Computed values

r2SCAN+rVV10 run on La7ReCl12 [R-3] finished: field gradient Vzz (Re) = -11.5 ×10²¹ V/m², field gradient's asymmetry (Re) = 0.00, quadrupole coupling size (Re) = 538 MHz, highest NQR line (Re) = 161 MHz
r²SCAN run on ThRuAsN [P4/nmm] finished: reflectance (450 nm) = 40 %, reflectance (550 nm) = 43 %, reflectance (633 nm) = 49 %, reflectance (650 nm) = 50 %
r2SCAN+rVV10 run on Cs3KMg2Cl8 [P-3m1] finished: energy above hull = 62 meV/atom, cohesive energy = 3.52 eV/atom, density = 2.73 g/cm³
r²SCAN run on IrSiS [P21] (remark: signs depend on the cell's orientation) finished: Pockels coefficient (r22) = -2.91 pm/V, Pockels coefficient (r61) = -0.47 pm/V, Pockels coefficient (r12) = -0.27 pm/V, Pockels coefficient (r43) = -0.12 pm/V, Pockels coefficient (r63) = -0.12 pm/V, Pockels coefficient (r32) = 0.10 pm/V
LDA run on orthopyroxene MgGeO3, -1.5% (001) biaxial strain finished: theoretical band gap = 3.13 eV; vs expt.: unstrained MgGeO3 (Pbca): optical gap 5.68 eV (polycrystal, 295 K, diffuse reflectance)
r2SCAN with spin–orbit coupling run on BaZnSbF [P4/nmm] (remark: The undoped crystal's own electrons and holes change the coefficient by 10 μV/K or more up to 10²⁰ per cm³ at 300 K, up to 10²⁰ at 600 K and up to 10²¹ at 900 K, and the second set's often at heavier doping and lower temperature too. Those values, of which some even have their sign reversed, hang on the overlap, and on giving electrons and holes the same relaxation time. r2SCAN can close a real gap) finished: undoped carriers of each sign (300 K) = 4.2e+19 per cm³, undoped carriers of each sign (600 K) = 8.6e+19 per cm³, undoped carriers of each sign (900 K) = 1.3e+20 per cm³
r²SCAN run on GdCo5P3 [Pnma], 155Gd Mössbauer spectrum finished: isomer shift against a source in SmPd3 (Gd) = 0.50 mm/s, quadrupole coupling (Gd) = -1.41 mm/s, field gradient Vzz (Gd) = -3.20 ×10²¹ V/m², field gradient's asymmetry (Gd) = 0.86
r²SCAN run on LaZn2Ge2 [I4/mmm] finished: interband ε2 (3 eV) = 15, interband ε2 (5 eV) = 6.0
r²SCAN run on Ta5W4Cr [P4/mmm] finished: electrons per atom (filled shells, Ta 5d) = 4.0, band centre from the Fermi level (filled shells, Ta 5d) = -2.14 eV, electrons per atom (filled shells, W 5d) = 5.0, band centre from the Fermi level (filled shells, W 5d) = -2.06 eV, electrons per atom (filled shells, Cr 3d) = 5.1, band centre from the Fermi level (filled shells, Cr 3d) = -1.45 eV
HSE06 run on Rb2NaUF8 [I-4m2] finished: sizes of the largest moments within atomic spheres (U) = 0.88 μB
r2SCAN+rVV10 run on LaMgAuTe3 [P21/m] finished: elastic constant (C11) = 55.1 GPa, elastic constant (C12) = 24.0 GPa, elastic constant (C13) = 40.0 GPa, elastic constant (C22) = 97.4 GPa, elastic constant (C23) = 39.0 GPa, elastic constant (C33) = 48.9 GPa
DSH run on Ag2MnSiS3Se [Cm] finished: net moment = 0.62 μB/atom
r²SCAN run on Ag2CdPbS2Se2 [Fmm2] finished: density of states within about 0.2 eV of the Fermi level = 0.091 states/eV per atom
r2SCAN+rVV10 run on Y2CuInSe4 [Cmcm] finished: electrons per atom (filled shells, Y 4d) = 1.8, electrons per atom (filled shells, Cu 3d) = 9.7, band centre from the valence band top (filled shells, Cu 3d) = -2.38 eV, electrons per atom (filled shells, In 5s) = 1.9, band centre from the valence band top (filled shells, In 5s) = -3.23 eV, electrons per atom (filled shells, In 5p) = 1.0
HSE06 run on SrPbU2O8 [R-3m] finished: theoretical band gap = 3.13 eV
r²SCAN run on TiRh2Au [P4/mmm] finished: electrons per atom (filled shells, Ti 3d) = 2.7, band centre from the Fermi level (filled shells, Ti 3d) = -2.51 eV, electrons per atom (filled shells, Rh 4d) = 8.3, band centre from the Fermi level (filled shells, Rh 4d) = -2.54 eV, electrons per atom (filled shells, Au 5d) = 9.5, band centre from the Fermi level (filled shells, Au 5d) = -5.38 eV